DFT results

film of hexagonal Nd(0001) on C15 HfMo2(111); r2SCAN+rVV10; work of separation 3.53 J/m²; shortest distance across 2.90 Å; contact potential -1.33 eV
LaAlTa2O8 (Cm), V_Ta (q = 0) (site 2 of 2), vs. pure elements, 48 atoms/cell; MACE-MPA-0+D3(BJ) (machine-learned potential); defect formation energy 12.04 eV
single-layer GaSe/Cu(100) interface; r2SCAN+rVV10; unrelaxed work of separation 0.693 J/m²; spacing 2.42 Å; work function of the contact 4.63 eV; change of vacuum level on adding the sheet -0.573 eV
C10H15ClN4O2S (P-1); r2SCAN+rVV10; mean Bader basin volume (C) 8.6 Å³; mean Bader basin volume (H) 5.1 Å³; mean Bader basin volume (O) 16.1 Å³; mean Bader basin volume (N) 12.7 Å³; mean Bader basin volume (S) 29.0 Å³; mean Bader basin volume (Cl) 36.2 Å³
BeCN2 (I-42d), holes; HSE06 + spin-orbit coupling; Seebeck coefficient at 300 K (doping 1e+18 per cm³) 695 μV/K; Seebeck coefficient at 300 K (doping 1e+19 per cm³) 496 μV/K; Seebeck coefficient at 300 K (doping 1e+20 per cm³) 299 μV/K; Seebeck coefficient at 300 K (doping 1e+21 per cm³) 113 μV/K
Ga4SiSb2Te (I-42m), (001) slab; r2SCAN+rVV10; surface energy 0.87 J/m²
nickel monosilicide (Pmmn), fixed NiAl cell; HSE06 (remark: without LO-TO splitting); top optical phonon 285 cm⁻¹ [experiment: NiSi (Pnma): highest zone-centre phonon = 398 cm⁻¹ (film, Raman scattering at room temperature)]
a-Hf0.9La0.1O1.95 on GaAs; r2SCAN with hybrid band edges (remark: a learned potential made the glass; this method failed its lab check); electron barrier 1.984 eV; hole barrier 2.861 eV
strontium chromate (I41/amd); r²SCAN; mean electron mass 1.60 electron masses
KMgSbTe3 (P21/m); r2SCAN+rVV10; calculated least direct gap 1.50 eV; calculated band gap with spin-orbit coupling 1.10 eV
LaRu2FeO6 (R3), +1.2% equibiaxial strain in (0001); HSE06; net moment 0.70 μB per atom
LaIrF7 (P21/c); r²SCAN; net moment 0.00 μB per atom
Cu3CrF8 (C2); r2SCAN+U; field gradient Vzz (Cr) -2.55 ×10²¹ V/m²; field gradient's asymmetry (Cr) 0.13; quadrupole coupling size (Cr) 9.24 MHz; highest NQR line (Cr) 4.63 MHz
β-AlGaO3/β-AlxIn1−xGaO3 (x = 0.75) heterostructure, pseudomorphic on β-Ga2O3(−201); a dielectric-dependent hybrid + spin-orbit coupling; electron barrier from the first layer into the second -0.289 eV; calculated first layer's gap 6.05 eV; calculated second layer's gap 5.53 eV
Co5Ni6Ir (Immm); r²SCAN; states at Fermi level with spin-orbit coupling 0.65 per eV per atom; cohesive energy with spin-orbit coupling 4.75 eV/atom
W2MnPtNi2 (P4mm), +1.6% biaxial strain in the (100) plane; PBEsol; density of states within about 0.4 eV of the Fermi level 0.920 states/eV per atom; largest spin moment on one atom 2.793 μB; energy relative to the unstrained cell 10.05 meV/atom; mean in-plane stress, positive in tension 7.553 GPa
CaLaIr4Si4 (P4/mmm); r²SCAN; quadrupole coupling size (La) 47.4 MHz; highest NQR line (La) 10.2 MHz
rock-salt rubidium hydride (Fm-3m); r²SCAN; lattice constant a 6.004 Å; density 2.654 g/cm³; mean distance to the nearest neighbour 3.002 Å; mean distance from H to its 6 nearest neighbours 3.002 Å [experiment: a = 6.05 Å (rock salt), density = 2.6 g/cm³ (rock salt, direct determination)]
Zr2Co (I4/mcm); HSE06+D3; spin moment of Zr 0.00 μB; spin moment of Co 1.54 μB
copper(I) vanadate (I-42m); r²SCAN; volume 11.5 Å³ per atom
Ca2ZrPdO6 (Fm-3m); PBEsol; lowest optical phonon at the zone centre (negative if imaginary) -218.8 cm⁻¹; mean electronic relative permittivity 6.162; long-wavelength refractive index (mean over directions) 2.482; birefringence (extraordinary less ordinary index) 0.000
Sc3Pt2Ga4 (C2/m); r²SCAN; interband ε2 (0.5 eV) 32; interband ε2 (0.75 eV) 20; interband ε2 (1 eV) 23; interband ε2 (1.25 eV) 29; interband ε2 (1.5 eV) 32; interband ε2 (2 eV) 19
La6Ti3S14 (P3), (01-11) slab, top layer half a layer of LaS, then LaS and S, from the bulk band edges; r²SCAN; surface ionization energy 3.34 eV
Zr3PtN (Cmcm); r²SCAN (remark: metallic, and in good metals electrons carry most of the heat); bulk over shear modulus 2.09; longitudinal sound speed 5.59 km/s; transverse sound speed 3.02 km/s; mean sound speed 3.37 km/s; Debye temperature 390 K; minimum lattice thermal conductivity 0.97 W/(m K)